First-principles data

monoclinic BiCsO2 [C2/c] | r2SCAN+rVV10 | atomic volume: 23.4 Å³ per atom
stannite Cu2MnSnSe4 [I-42m] | GGA-PBE | formation energy: -0.32 eV atom⁻¹
orthorhombic NiZr3 [Cmcm] | r²SCAN | magnetic moment: 0.00 μB/atom
half-Heusler ZrNiSn [F-43m] | r²SCAN | formation energy: -0.75 eV atom⁻¹
Sn7ZnO8 [Cm], sheet, 2 layers | SevenNet-0+D3(BJ) (machine-learned potential) | cleavage energy E_cl: 0.42 J m-2
orthorhombic ScFe3O6 [Pna21] | r²SCAN | crystal density: 4.65 g/cm3 | E_coh per atom: 5.68 eV atom⁻¹
orthorhombic NbTiCN [Pmm2] | r²SCAN | electronic density of states near the Fermi level (within about 0.2 eV): 0.648 states/eV per atom | Fermi-surface average of v_F: 2.779 10⁵ m/s | Drude ħω_p (rms average over x, y and z): 3.796 eV | direction-averaged resistivity scaling figure of merit (ρ_0λ): 11.48 10⁻¹⁶ Ω m²
orthorhombic BPS4 [I222] | r²SCAN | largest principal effective mass of holes: 4.57 m₀ | energy separation between the highest and second-highest valence bands at the VBM k-point: 1.06 eV | smallest vertical gap to the next band up among states near the conduction band edge: 1.09 eV | minimum energy spacing between the highest and second-highest valence bands near the band edge: 0.76 eV | limited electron density-of-states effective mass (r2SCAN): 1.50 m₀
Si:Ga ([Ga] = 10^18 cm⁻³) grown at 900 °C | HSE (25% exact exchange in Si, 33% in Ge) defect energies with mass action | log₁₀ of the hole density in cm⁻³: 17.85
tetragonal CrSrO4 [I41/amd] | r2SCAN+rVV10 | atomic volume: 15.2 Å³ per atom [experiment: CrSrO4 (P21/c): volume = 14.26 Å³/atom (diffraction)]
Na2MnSnSe4 [I-4] | r²SCAN | theoretical smallest direct band-gap energy E_g,dir: 1.72 eV
zinc-blende ZnO, +1.5% biaxial strain in the (001) plane | GGA-PBEsol (remark: without LO-TO splitting) | highest optical phonon frequency at Γ: 385 cm-1 [experiment: ZnO (P63mc): highest zone-centre phonon = 552 cm⁻¹ (the silent B1 mode, at 10 K, by inelastic neutron scattering, on a single crystal)]
monoclinic HfCaCs2O4 [P21/m] | r²SCAN | formation energy: -2.77 eV atom⁻¹
cubic NbTaSi2 [Fm-3m] | PET-OMat-S (machine-learned potential) | atomic volume: 15.8 Å³ per atom
trigonal CdNa2S2 [P3221] | r2SCAN+rVV10 | magnetic moment: 0.00 μB/atom
orthorhombic SnHf2O5 [Amm2] | r²SCAN | crystal density: 8.19 g/cm3 | formation energy ΔE_cp relative to the most competing phases: 122 meV per atom | E_coh per atom: 6.85 eV atom⁻¹
orthorhombic SnNiLa [Pnma], (101) surface, no spin | r²SCAN | work function φ: 2.55 eV
orthorhombic WBI2Cl4 [Pmma] | r2SCAN+U+rVV10 | formation energy: -0.78 eV atom⁻¹
cubic InPd2Y [Fm-3m] | GGA-PBEsol | elastic stiffness c44: 44.13 GPa | isotropic Poisson ratio (VRH): 0.368 | aggregate compressional wave velocity V_P: 4.226 km/s | shear sound speed (polycrystalline): 1.931 km/s | Debye temperature derived from elastic moduli: 243.9 K
triclinic Ni3Gd5 [P-1] | r²SCAN | maximum local magnetic moment: 7.30 Bohr magnetons | magnetization: 2.41 T | magnitude of the spin polarisation of the Fermi-level density of states: 29 % | energy by which FM order is favored over the best competing order: 11 meV per magnetic atom
cubic K3CsBr4 [Pm-3m] | PBE+D3 | electron effective mass: 0.39 m₀
rock-salt CsCl [Fm-3m] | r2SCAN+rVV10 | B_0: 16 GPa [experiment: CsCl (CsCl type, Pm-3m): bulk modulus = 18.2 GPa (300 K, adiabatic)]
Li8Sb2Te [I4/mmm] | GGA-PBEsol | magnetic moment: 0.00 μB/atom
tetragonal GaCuGe2P4 [I-4] | HSE | theoretical energy band gap: 1.36 eV
NaCl-type LaO | r²SCAN | logarithmic average phonon frequency ω_log in r2SCAN: 15.1 meV | r2SCAN London penetration depth λ_L in the clean limit: 43 nm | r2SCAN superconducting coherence length in the clean limit: 35 nm | relative spread of the superconducting gap Δ_k across the Fermi surface in r2SCAN: 22 % | λ_ep⟨(ħω)²⟩ with the r²SCAN functional: 444 meV²
As2TeS2 [P21/c] | r2SCAN+rVV10 | formation energy: -0.12 eV atom⁻¹
hexagonal PtMn2Te3I2 [P63/mmc] | r2SCAN+rVV10 | atomic volume: 28.7 Å³ per atom
hexagonal Na3BO3 [P-62m] | r²SCAN | crystal density: 2.73 g/cm3 | E_coh per atom: 4.66 eV atom⁻¹
rock-salt ZrC, +1.12% shear strain between [110] and [001] | GGA-PBE | electronic density of states near the Fermi level (within about 0.2 eV): 0.153 states/eV per atom | Fermi-surface average of v_F: 5.486 10⁵ m/s | Drude ħω_p (rms average over x, y and z): 3.145 eV | direction-averaged resistivity scaling figure of merit (ρ_0λ): 31.68 10⁻¹⁶ Ω m² | E_strained − E_unstrained: 0.785 meV per atom | τ_shear: 1.727 GPa
Nb2S2SeTe [P3m1] | PBE+D3(BJ) | electronic density of states near the Fermi level (within about 0.2 eV): 1.026 states/eV per atom
rhombohedral FeF4 [R-3] | r2SCAN+U (remark: the magnetic order is undecided) | maximum local magnetic moment: 3.21 Bohr magnetons | magnetization: 0.21 T | energy by which FM order is favored over the best competing order: -13 meV per magnetic atom
tetragonal Mg2LaGe2 [P4/mmm] | r²SCAN | crystal density: 4.92 g/cm3 | formation energy ΔE_cp relative to the most competing phases: 16 meV per atom | E_coh per atom: 3.65 eV atom⁻¹ | density of states at the Fermi energy: 0.32 per eV per atom